The first ionisation energy of bromine is 11.81 eV.

What is the first ionisation energy of helium? It is 24.59 eV.

The measured first ionisation energy of tellurium is 9.01 eV.

The first ionisation energy of silicon is 8.15 eV.

Tables give the first ionisation energy of lutetium as 5.43 eV.

The measured first ionisation energy of gadolinium is 6.15 eV.

Es has a first ionisation energy of 6.37 eV.

The measured first ionisation energy of phosphorus is 10.49 eV.

The element silver has a first ionisation energy of 7.58 eV.

In the gas phase, fluorine has a first ionisation energy of 17.42 eV as a free atom.